DFT results

Within r2SCAN+rVV10, AlCd2Cl5 (P1) is found to have an enthalpy of formation of -1.41 eV/atom.

AgAlO2 (P63/mmc) (+4.5% biaxial strain in the (0001) plane) was studied in DFT (PBEsol) (remark: without LO-TO splitting), where its highest Γ-point phonon frequency equals 729 1/cm. Experimentally, unstrained AgAlO2 (3-layer polytype, R-3m) has a highest zone-centre phonon of 711 cm⁻¹ (powder, Raman).

Gd3SnC (Pm-3m) was studied in DFT (r2SCAN), where its mean atomic volume equals 24.2 Å3/atom.

Ti3VO6 (R3) (+2.25% uniaxial strain along [11-20], other dimensions held) was studied in DFT (PBEsol), where its mean nearest-neighbour (NN) spacing equals 1.989 angstrom, its shortest V–neighbor distance in the first coordination shell equals 2.035 angstrom and its longest V bond length in the first coordination shell equals 2.053 angstrom.

Within rev-vdW-DF2, 3R-TaS2 (R3m) is found to have an enthalpy of formation of -1.13 eV/atom. In experiments on TaS2 (P63/mmc), the formation enthalpy is -354 kJ/mol (powder, Kubaschewski's thermochemical tables).

Within DFT (r2SCAN), CuMn5Na4O10 (P-1) is found to have a mean atomic volume of 10.6 Å3/atom.

Within DFT (r2SCAN), Ba5In5Pb (P-6m2) is found to have a G of 16 GPa and a modulus of elasticity of 40 GPa.

CH2B2O2 (I212121) was studied in DFT (PBE), where its magnetization M equals 0.00 μB/atom.

Within DFT (PBE), O3Sb2 (I213) is found to have a calculated density of 2.34 g cm⁻³, an E_hull (compound itself excluded from the hull) of 73 meV atom⁻¹ and an E_coh of 4.16 eV/atom. Experimentally, O3Sb2 (phase not stated) has a density of 5.7 g/cm³ (powder, relative density of pigment) and a cohesive energy of 4.0547 eV per atom (0 K).

Within B3LYP, GaN2Sc (P3m1) (+2% biaxial strain in the (0001) plane) is found to have a calculated smallest valence-to-conduction band gap at the same k-point of 3.376 eV.

CNTaTi (P4/mmm) was studied in DFT (PBEsol), where its ρ(300 K) equals 17.5 μΩ·cm.

I4PbSr (P2/c) was studied in r2SCAN+rVV10, where its magnetization M equals 0.00 μB/atom.

Br2OTh (P63/mmc) was studied in DFT (r2SCAN), where its mean atomic volume equals 26.4 Å3/atom.

Within DFT (PBE), K2Se3Zr (Cmc21) is found to have an enthalpy of formation of -1.37 eV/atom.

Within DFT (PBEsol), IrRh2Ta (P4/mmm) is found to have a calculated density of 16.72 g cm⁻³, a mean nearest-neighbour (NN) spacing of 2.723 angstrom, an a of 3.851 angstrom, a c-axis lattice parameter of 3.878 angstrom and an average of the 12 shortest interatomic distances from the Rh site of 2.729 angstrom.

Within derived from G0W0 from HSE06, Ba3Bi2O6 (I4/mmm) is found to have a ΔE_g (G₀W₀ − HSE06) of 0.58 eV.

Within DFT (r2SCAN), C15 LaRh2 (Fd-3m) is found to have a ρ(300 K) of 27.7 μΩ·cm.

Within r2SCAN+rVV10, P4S6Se5W4 (P3) is found to have a mean atomic volume of 23.6 Å3/atom.

MnO6V5 (Pmm2) was studied in r2SCAN+U, where its largest local moment equals 4.15 μ_B, its magnetization equals 0.00 T and its min(E_non-FM) − E_FM equals -275 meV per magnetic atom.

Within DFT (r2SCAN), GeLuSn (Cmcm) is found to have a magnetization M of 0.00 μB/atom.

Within r2SCAN+U, ZnNiF5 (C2) is found to have a calculated density of 4.70 g cm⁻³ and an E_hull (compound itself excluded from the hull) of 46 meV atom⁻¹.

Within DFT (r2SCAN), O7PbTh3 (P21/m) is found to have a calculated density of 9.62 g cm⁻³ and an E_coh of 7.28 eV/atom.

Within r2SCANh, Cl6LiMnRu (P312) is found to have a r²SCANh bandgap E_g of 1.46 eV and a difference between the direct and fundamental band gaps (r2SCANh) of 0.11 eV.

Within DFT (r2SCAN), PbS2Sn (R-3m) is found to have an enthalpy of formation of -0.52 eV/atom.

Within DFT (PBE), L12 Mn3Ir (Pm-3m) is found to have a largest local moment of 2.67 μ_B, a magnetization of 0.34 T, an abs(P(E_F)) of 25 % and a min(E_non-FM) − E_FM of -194 meV per magnetic atom. When it is measured, the ordered moment is 2.6 μB (L12 (AuCu3 type), for Mn).

CrB-type BNb (Cmcm) was studied in PET-OMAD-S (machine-learned potential), where its minimum optical phonon frequency ω_min at the Γ point (imaginary modes negative) equals 202.0 1/cm.

rock salt CaO (at 16 GPa) was studied in DFT (PBEsol), where its elastic modulus C44 equals 76.69 GPa, its ν_H equals 0.268, its longitudinal sound velocity v_l (polycrystalline) equals 9.083 km s⁻¹, its transverse acoustic velocity v_T in polycrystalline form equals 5.115 km s⁻¹ and its Debye temperature from elastic constants equals 736.9 K. In experiments on CaO (Fm-3m) at ambient pressure, the C44 is 80.6 GPa (298 K, quoted from Dragoo and Spain) and the Poisson's ratio is 0.21 (300 K, isotropic average from elastic moduli). In experiments on CaO (rock salt, Fm-3m) at ambient pressure, the longitudinal speed of sound is 8.12 km/s (polycrystal), the transverse speed of sound is 4.88 km/s (polycrystal) and the Debye temperature is 674.4 K (298 K, from elastic constants, Hill average, pulse ultrasonics).

H2Mg(101) (I41/amd) was studied in DFT (r2SCAN), where its E_surf equals 0.45 J m⁻².

AuBaLi2 (P-3m1) was studied in DFT (r2SCAN), where its magnetization M equals 0.00 μB/atom.

BrF6NS2 (P1) was studied in rev-vdW-DF2, where its mean atomic volume equals 18.3 Å3/atom.

Within DFT (LDA), body-centered cubic Nb (at 10 GPa) is found to have a N(E) within ~0.2 eV of E_F of 1.387 states/eV per atom, a Fermi-surface average of v_F of 6.042 10⁵ m/s, a Drude plasma energy ħω_p averaged over directions of 9.983 eV and a mean ρ_0 × λ over crystal directions of 3.654 10⁻¹⁶ Ω m². In experiments on Nb (Im-3m) at ambient pressure, the plasma energy is 7.91 eV (from infrared Drude fit, optical) and the product of resistivity and mean free path is 3.7 10⁻¹⁶ Ω m² (the empirical constant of Goodman and Kuhn).

InN2Sc (P4/mmm) was studied in DFT (r2SCAN), where its average electron effective mass equals 0.13 m_e.